DFT results

crystal & symmetry & method & result & experiment \\
\hline
potassium(110) on a Ca-terminated calcium zirconate (010) substrate & - & r²SCAN+rVV10 with HSE06 band edges & electron barrier height 1.26 eV & - \\
KTl$_2$YBr$_6$ & R3, #146 & r²SCAN+rVV10 & calculated bandgap 4.33 eV & - \\
NbPt3 & Pmmn & r2SCAN meta-GGA & lattice constant a 4.593 Å; b 5.566 Å; unit-cell parameter c 4.894 Å & a = 4.564, b = 5.534 Å (cell quoted from ICSD 645212, on the paper's own axes) \\
Os2Si3 & Pbcn & LAK & formation enthalpy -0.38 eV per atom & formation enthalpy -49.5 kcal/mol, or -0.429 eV/atom (298 K) \\
Cu8Ga3 & C2/m & r2SCAN meta-GGA & N(E$_F$) 0.27 per eV per atom & - \\
Cu$_{11}$Mn$_{13}$O$_{32}$ & C2/m, #12 & r2SCAN meta-GGA & density 5.64 g/cm3; energy relative to the most stable decomposition products 8 meV/atom; energy of cohesion 4.71 eV per atom & - \\
GdIn & Pmmm & r2SCAN meta-GGA & absolute value of the nuclear quadrupole coupling constant of indium 280 MHz; highest nuclear quadrupole resonance frequency of indium 46.6 MHz & - \\
FeNbSe$_2$ & P2$_1$/c, #14 & r²SCAN+rVV10 & elastic constant C$_{46}$ -20.0 GPa & - \\